Simulation summary

crystal & symmetry & theory & cell volume per atom [Å^3/atom] & lab value \\
\hline
Cu$_{2}$GeTeS$_{2}$ & Cc, #9 & HSE & 21 & - \\
cubic spinel cadmium indium oxide & - & r²SCAN & 14 & volume 13.75 Å³/atom (diffraction) \\
UNpGa & P-1 & r²SCAN & 20 & - \\
Na$_{3}$MgF$_{6}$ & R-3, #148 & r²SCAN & 13 & - \\